First-principles data

With r2SCAN+rVV10 with HSE06 band edges, we obtain for monoclinic TaSe₃(101̄) on orthorhombic LaAsTe(100) (remark: this method failed a lab check: a barrier's change between two metals on one substrate) an n-SBH of 0.448 eV. With MACE-MPA-0 (machine-learned potential), we obtain for monoclinic SnSi₇C₂ (Cm) ((001) biaxial strain, ε∥ = +1.6%, ε⊥ = 0) a strain energy of 5.121 meV per atom and an avg. in-plane stress (+ = tension) of 2.861 GPa. With r2SCAN+rVV10, we obtain for a TaN(112̄0) (P6̄2m)/hexagonal BaAgSb(112̄0) stack a shortest nearest-neighbor distance across the interface of 2.17 Å. Calculations on tetragonal Y₂Pt₄ZnGe₃ (P4̄m2) with r2SCAN yield an optical dielectric constant (real part, 633 nm) of -3.9 and an imaginary permittivity ε″ at 633 nm of 11. With r2SCAN, we obtain for hexagonal Mn3Ge (P63/mmc) a mean atomic volume of 14 Å3/atom. With r2SCAN, we obtain for a neutral oxygen vacancy in orthorhombic lanthanum lutetium oxide (Pnma) (8d (0.2, 0.56, 0.69), O-rich chemical potentials) a ΔEf without atomic relaxation of 6.96 eV and a change in total magnetic moment of 0.0 Bohr magnetons. Calculations on cubic HfIrCuSn (F4̄3m) with r2SCAN (remark: elastically unstable) yield a single-crystal elastic constant C11 of 176 GPa, a single-crystal elastic constant C12 of 184 GPa and a single-crystal elastic constant C44 of 81.1 GPa. Calculations on Ni4PdSe8 (C2/m) with r2SCAN yield a Ni-3d N(EF) per eV per Ni atom of 0.56, a Pd-4d N(EF) per eV per Pd atom of 0.31 and a Se-4p N(EF) per eV per Se atom of 0.46. Calculations on monoclinic RbNaCo₂Cl₆ (C2/c) with r2SCAN+U+rVV10 yield a convex hull distance ΔE_hull of 76 meV per atom and a ρ_calc of 2.92 g/cm³. Calculations on a-Ge₁₃Se₈₇ with r2SCAN+rVV10 (remark: a learned potential made the glass) yield a harmonic phonon specific heat at 100 K of 0.224 J/g·K, a harmonic phonon specific heat at 150 K of 0.265 J/g·K, a harmonic phonon specific heat at 200 K of 0.285 J/g·K, a harmonic phonon specific heat at 250 K of 0.296 J/g·K, a harmonic phonon specific heat at 300 K of 0.303 J/g·K and a harmonic phonon specific heat at 400 K of 0.310 J/g·K. With HSE06, we obtain for monoclinic Cu₂UO₂(AsO₄)₂ (C2/m) a maximum absolute local magnetic moment on Cu (atomic-sphere integration) of 0.78 Bohr magnetons. Calculations on Pnma LaAsTe(101) on I4/m Ba2CaWO6(110) with r2SCAN+rVV10 yield an ideal work of separation (W_sep) of 0.901 J m-2, a shortest nearest-neighbor distance across the interface of 2.55 Å and an interface dipole potential step ΔV of 1.57 eV. With r2SCAN+U shifted to the HSE06 gap, we obtain for monoclinic NaCo₂AlF₈ (P2/m) a zero-frequency electronic refractive index of 1.45, a clamped-ion dielectric permittivity ε(∞) of 2.10, a n at 589 nm of 1.46, a static electronic birefringence of 0.032, a Δn at 589 nm of 0.033 and an Abbe number Vd of 87. Calculations on amorphous 25Ta₂O₅–39.5SiO₂–28.9ZrO₂–6.6Y₂O₃ (mol%) with r2SCAN+rVV10 (remark: a learned potential made the glass; this method failed its lab check; its conductivities tend to be low) yield a κAF(300 K) of 0.689 W/mK and a thermal diffusivity D at T = 300 K of 0.320 mm²/s. With r2SCAN, we obtain for BaPt6B2 (P6/mmm) a principal EFG component Vzz at the Ba site of 14.0 ×10²¹ V/m², an electric field gradient asymmetry η at the barium nucleus of 0.00, an absolute value of the nuclear quadrupole coupling constant of barium of 79.8 MHz, a highest Ba NQR frequency of 39.9 MHz and an electric field gradient asymmetry η at the boron nucleus of 0.00. Calculations on the (101) surface of orthorhombic NbNiB₂ (Pnma) (top layer 2 Ni, then 2 B) with r2SCAN yield an isotropic part of the surface stress tensor (positive for tension) of 3.0 N/m. Calculations on orthorhombic NiPt₃ (Cmmm) with r2SCAN yield a saturation magnetization of 0.33 T and a spin polarization ratio at the Fermi level of -16 %. With ensemble Monte Carlo (on r2SCAN's valleys corrected by HSE06), we obtain for tetragonal InAlP₂ (I4̄2d) (bands: hse06, direction: fastest, kelvin: 300, field: 100, length: 50) an electron drift mobility in the field direction from Monte Carlo simulation of 630 cm²/Vs. Calculations on Zr2Pd3Cu2 (C2/m) with r2SCAN yield an unscreened Drude plasma frequency ħω_p of 3.25 eV, a minimum unscreened plasma energy over polarizations of 2.65 eV, an energy of the lowest-lying plasmon of 12.05 eV, a solar-weighted absorptance of an optically thick sample of 47 %, a visible light transmission (VLT) through a 10 nm film of 25 % and a hyperbolic spectral bandwidth Δ(ħω) of 0.00 eV. With r2SCAN, we obtain for monoclinic AgIrF₅ (C2/c) an effective electron mass at 10° to the a* axis of 49 m0. With r2SCAN, we obtain for tetragonal Ti₃Fe₂Co (P4/mmm) a single-crystal elastic constant C11 of 249 GPa, a single-crystal elastic constant C12 of 67.4 GPa, a single-crystal elastic constant C13 of 74.4 GPa, a single-crystal elastic constant C33 of 282 GPa, a single-crystal elastic constant C44 of 80.0 GPa and a single-crystal elastic constant C66 of 79.5 GPa. Calculations on hexagonal Mg₃Au (P6₃/mmc) with r2SCAN yield a mean atomic volume of 20 Å3/atom. As measured, Mg3Au (P63/mmc) has a volume of 19.72 Å³/atom (diffraction). With r2SCAN, we obtain for alpha-osmium tetraphosphide (P2₁/c) (evaluated at temperature T = 600 K) a lattice thermal conductivity along the a axis within a single 100 nm grain of 5.0 W/mK, a b-axis lattice thermal conductivity of a single 100 nm grain of 5.3 W/mK and a κL along c in a single 100 nm grain of 6.2 W/mK. With r2SCAN, from the Fermi surface, we obtain for orthorhombic Ba₂Nb₅V₃O₁₁N (Amm2) a directionally averaged Drude plasma energy of 2.68 eV. Calculations on trigonal La₂Pd₂Se (P3̄m1) with r2SCAN yield a ρ_calc of 7.00 g/cm³, an E_hull (compound itself excluded from the hull) of 240 meV per atom, an atomization energy per atom of 4.90 eV atom⁻¹ and a Fermi-level density of states of 0.27 per eV per atom. Calculations on the (121) surface of orthorhombic perovskite calcium iridate with r2SCAN yield a workfunction of 5.1 eV. With LDA, we obtain for orthorhombic Ta₃WCo₂ (Fmm2) a density of electronic states g(E) within roughly 0.2 eV on either side of the Fermi level of 0.884 states/eV per atom. With r2SCAN with HSE06 band edges, we obtain for Mg on In's site in In6MoO12 (R-3) (in the growth that favours it most) an E_f(q = +1, EF = E_VBM) of 1.51 eV and an E_f(q = -1, EF = E_VBM) of 3.06 eV. With r2SCAN+U+rVV10, we obtain for Cs3Cr2Cl9 (P63/mmc) (at 300 K) a median MFP of heat-carrying phonons of 16 nm, a median phonon group velocity (heat-carrying modes) of 1.5 km s⁻¹ and a median τph (heat carriers) of 8.0 ps. With r2SCAN, we obtain for orthorhombic Cu₂GaF₆ (Pnnm) (remark: without LO-TO splitting) a highest optical phonon frequency at Γ of 550 cm^-1. With r2SCAN+rVV10, we obtain for monoclinic LaBiSe₃ (P2₁/m) (evaluated at temperature T = 600 K) a κL of 0.75 W/mK, a lattice thermal conductivity without isotope scattering of 0.75 W/mK, a κL at 100 nm grain size of 0.66 W/mK, a lattice thermal diffusivity αL of 0.53 mm²/s, a CV per unit volume of 1.41 MJ/(m³ K) and a heat-capacity-weighted anharmonic linewidth (% of frequency) of 6.7. Calculations on tetragonal BaAgGaSn₂ (I4̄m2) with optB88-vdW (remark: doubtful: it includes the strain energy of another functional's geometry) yield a ΔHf of -0.3 eV atom⁻¹.